Simulation summary

[r2SCAN] TbNi2B2C [I4/mmm]: volume per atom = 10.8 Å^3/atom [measured: volume 10.96 Å³/atom (diffraction)]
[r2SCAN] NaAgAs2S4 [P1]: cohesive energy per atom = 3.11 eV/atom
[phonons alone in r2SCAN, at 300 K] LiZnGe [P-6m2]: electronic mean free path ℓ at T = 300 K calculated with r²SCAN = 14.4 nm
[r2SCAN] Zr3Ga [I-4] (remark: the magnetic order is undecided): energetic preference for ferromagnetism over the lowest-lying alternative ordering = 2 meV per magnetic atom
[r2SCAN+rVV10] potassium palladium sulfide (K2Pd3S4) [Fmmm]: ρ = 4.26 g/cc, decomposition energy ΔEd (compound minus competing phases) = -13 meV per atom, cohesive energy per atom = 3.88 eV/atom
[r2SCAN, at 0 K, by one route] NaSmGeS4 [P2_1]: spontaneous polarization Ps = 1.4 μC/cm2
[r2SCAN+rVV10] TlGeAsTe [Pmn2_1]: ρ = 6.88 g/cc, decomposition energy ΔEd (compound minus competing phases) = 95 meV per atom, cohesive energy per atom = 3.09 eV/atom
[PBEsol] scandium gallium nitride (ScGaN2) [R-3m]: volume per atom = 10.3 Å^3/atom
[PBEsol] indium oxide (In2O3) [P-3m1] (remark: doubtful): static εr = 39.0
[PBE] Gd-Ir-Sn compound GdIrSn [P-62m]: ρ = 11.89 g/cc, decomposition energy ΔEd (compound minus competing phases) = -126 meV per atom, cohesive energy per atom = 5.55 eV/atom, DOS at the Fermi level = 0.80 per eV per atom
[r2SCAN] niobium vanadium oxide (NbVO4) [I4_1md]: volume per atom = 11.0 Å^3/atom
[r2SCAN+rVV10] MoS2, sheet, two layers, parallel, S over S: E_vac − E_VBM = 5.90 eV
[r2SCAN+rVV10] KMgHF2 [Pmma]: ΔEf = -2.53 eV/atom
[PBE] scandium vanadium oxide (ScVO4) [P6_422]: ΔEf = -2.84 eV/atom
[r2SCAN+rVV10] Pb2CdO2Br2 [C2/m]: ρ = 7.46 g/cc, decomposition energy ΔEd (compound minus competing phases) = -30 meV per atom, cohesive energy per atom = 3.58 eV/atom
[r2SCAN] Mn-Ru compound Mn3Ru [Cmcm]: maximum magnetic moment on an individual atom = 3.65 Bohr magnetons, μ_0M_s = 0.82 T, modulus of the electron spin polarization P(EF) = 21 %